Q: What does r2SCAN+rVV10 give for C14H18N2O4S (space group P-1, No. 2)?
A: The mean electron effective mass is 5.50 electron masses.

Q: What does r2SCAN+rVV10 give for a (010) slab of BaWS4 (space group P21/c, No. 14) (S termination above S and S, from the bulk band edges)?
A: The surface ionization energy is 6.48 eV.

Task: estimate the HSE result for Li2USe3 (space group C2/m, No. 12).
Answer: calculated least direct gap 2.06 eV

Q: What does HSE06 + spin-orbit coupling give for conduction electrons in BaY2PdO5 (space group P4/mbm, No. 127)?
A: The Seebeck coefficient at 600 K (doping 1e+18 per cm³) is -796 μV/K, the Seebeck coefficient at 600 K (doping 1e+19 per cm³) is -597 μV/K, the Seebeck coefficient at 600 K (doping 1e+20 per cm³) is -399 μV/K and the Seebeck coefficient at 600 K (doping 1e+21 per cm³) is -200 μV/K.

Task: estimate the r²SCAN result for Gd2Co2Al (space group Immm, No. 71).
Answer: unscreened plasma energy of free electrons 3.54 eV, least unscreened plasma energy over polarisations 2.69 eV, lowest plasmon 13.92 eV, plasmonic quality −ε1/ε2 at 633 nm 0.05, sunlight absorbed by an opaque piece 42 % and daylight through a 10 nm film 24 %

Task: estimate the r²SCAN result for CrAlB (space group Cmcm, No. 63).
Answer: mean Bader basin volume (Cr) 11.5 Å³, mean Bader basin volume (Al) 9.7 Å³ and mean Bader basin volume (B) 9.2 Å³

Q: What does HSE give for Sr2Bi2O5 (space group Pnma, No. 62)?
A: The calculated least direct gap is 3.33 eV, the density is 6.48 g/cm³ and the energy above competing phases is -29 meV/atom.
Measurements on Sr2Bi2O5 (phase not stated) find a density of 6.628 g/cm³ (from XRD lattice parameters).

Task: estimate the r²SCAN result for NbRu5Si4 (space group P4/mmm).
Answer: unscreened plasma energy of free electrons 5.62 eV, least unscreened plasma energy over polarisations 4.11 eV, sunlight absorbed by an opaque piece 46 %, daylight through a 10 nm film 27 % and mean interband ε2 from 800 to 2500 nm 14

Task: estimate the r²SCAN result for K2HgO2 (space group I4/mmm, No. 139).
Answer: rms displacement along one axis at 298 K (K) 0.129 Å, rms displacement along one axis at 298 K (Hg) 0.122 Å and rms displacement along one axis at 298 K (O) 0.134 Å

Q: What does PET-MAD-S 1.6+D3(BJ) (machine-learned potential) give for AlSeCl (space group Pmmn, No. 59)?
A: The volume is 21.4 Å³ per atom.

Q: What does r²SCAN give for Mg3Si2 (space group C2/c, No. 15)?
A: The volume is 19.1 Å³ per atom.

Q: What does PET-OMat-S (machine-learned potential) give for Tb3ZrAs4 (space group Cmmm, No. 65)?
A: The bulk modulus is 85 GPa.

Task: estimate the r2SCAN+U result for Tl2SrMnF6 (space group Pmmn, No. 59).
Answer: energy above hull 56 meV/atom, density 6.13 g/cm³ and formation energy with spin-orbit coupling -2.851 eV/atom

Task: estimate the r²SCAN result for HfPdAgAl (space group F-43m, No. 216).
Answer: density of states within about 0.2 eV of the Fermi level 0.369 states/eV per atom and mean Fermi velocity 5.477 10⁵ m/s

Q: What does r2SCAN with HSE06 band edges give for an Al atom occupying a Ge lattice site in Mg2GeSiN4 (space group Pmn21, No. 31) (remark: further charges may be stable)?
A: The zero phonon line (electron capture at charge 0) is 2.93 eV, the relaxation energy (electron capture at charge 0) is 0.62 eV, the mean phonon energy (electron capture at charge 0) is 76 meV, the lower bound on the Huang Rhys factor (electron capture at charge 0) is 8.2, the classical barrier to nonradiative capture (electron capture at charge 0) is 2.15 eV and the emission peak if radiative (electron capture at charge 0) is 2.31 eV.

Task: estimate the GGA-PBEsol result for a (010) slab of V5MnRu6 (space group Cmmm, No. 65) (film 6.3 angstroms in thickness) (remark: not the ground state).
Answer: mean distance to the nearest neighbour 2.511 Å, distance between the film's outermost nuclei 4.362 Å and shortest distance between two atoms 2.462 Å

Q: What does r²SCAN give for amorphous Hf76La14Al10 oxide (remark: a learned potential made the glass)?
A: The static dielectric constant is 18.486.

Q: What does the Bethe-Salpeter equation (on r2SCAN's bands) give for Sm2Hg2W3O12(SO4) (space group P1, No. 1)?
A: The binding energy of the lowest singlet exciton by the Bethe-Salpeter equation is 0.787 eV, the height of the first bright exciton above the lowest singlet is 0.000 meV, the separation of the lowest singlet from the first that isn't dark is 0.000 meV, the total oscillator strength of the first bright exciton is 1.25 per nm³, the best-polarised oscillator strength of the first bright exciton is 3.7 per nm³ and the height of the lowest singlet exciton above the lowest triplet is 637.4 meV.

Q: What does r²SCAN give for Sr2Zr3O8 (space group C2/m, No. 12)?
A: The field gradient Vzz (Sr) is -4.48 ×10²¹ V/m², the field gradient's asymmetry (Sr) is 0.06, the quadrupole coupling size (Sr) is 33.1 MHz and the highest NQR line (Sr) is 5.51 MHz.

Q: What does r2SCAN+U give for CaMo2O4 (space group Pmmn)?
A: The mean electron effective mass is 1.10 electron masses.

Q: What does BEEF-vdW give for a freestanding sheet of Zr3NbTe8 (space group R-3m, No. 166) (layer count 1)?
A: The formation energy is -0.67 eV per atom.

Task: estimate the r²SCAN result for TiPt14Cu (space group P4/mmm, No. 123).
Answer: permittivity at 633 nm (ε1) -22 and permittivity at 633 nm (ε2) 30

Task: estimate the GGA-PBEsol result for Pd9Al2In (space group Immm).
Answer: volume 14.8 Å³ per atom

Task: estimate the r²SCAN result for La5MgIn4 (space group P4/mmm, No. 123).
Answer: states at the Fermi level 0.75 per eV per atom

Q: What does r2SCAN+rVV10 give for La4Sb2PTe (space group P2/m, No. 10)?
A: The interband ε2 (3 eV) is 9.7 and the interband ε2 (5 eV) is 8.1.

Q: What does r²SCAN give for beta-elemental tantalum (space group P42/mnm, No. 136)?
A: The thermal expansion at 300 K (a) is 3.9 ppm/K, the thermal expansion at 300 K (b) is 3.9 ppm/K and the thermal expansion at 300 K (c) is 8.2 ppm/K.
In experiments on Ta (Im-3m), the linear thermal expansion coefficient is 6.5 10⁻⁶/K (300 K, experiment column). In experiments on Ta (bcc, Im-3m), the linear thermal expansion coefficient is 6.6 10⁻⁶/K.

Q: What does r2SCAN + spin-orbit coupling give for Mg2MnBr6 (space group P-31m, No. 162)?
A: The magnetic anisotropy constant is -0.015 MJ/m³ and the magnetic anisotropy energy is -0.022 meV per magnetic atom.

Task: estimate the r2SCAN+rVV10 result for CsAgNpS3 (space group Cmcm) (at 300 K).
Answer: lattice thermal conductivity within one 100 nm grain (a) 2.9 W/(m K), lattice thermal conductivity within one 100 nm grain (b) 0.74 W/(m K) and lattice thermal conductivity within one 100 nm grain (c) 2.0 W/(m K)

Task: estimate the r2SCAN+rVV10 result for SrLa4Bi5 (space group Immm, No. 71).
Answer: calculated band gap with spin-orbit coupling 0.00 eV

Q: What does r2SCAN+rVV10 give for amorphous Sb12Te88 (remark: a learned potential made the glass; its conductivities tend to be high)?
A: The Cahill-Pohl minimum thermal conductivity at 300 K is 0.22 W/(m K), the Cahill-Pohl minimum thermal conductivity at high temperature is 0.22 W/(m K), the longitudinal speed of sound is 2.12 km/s and the transverse speed of sound is 1.11 km/s.

Q: What does r2SCAN+U give for Ag2CuMnO4 (space group P2/m)?
A: The elastic constant (C46) is 0.3 GPa.

Q: What does r2SCAN+rVV10 give for C10H10ClNO4 (space group P21/m)?
A: The bulk modulus is 16 GPa.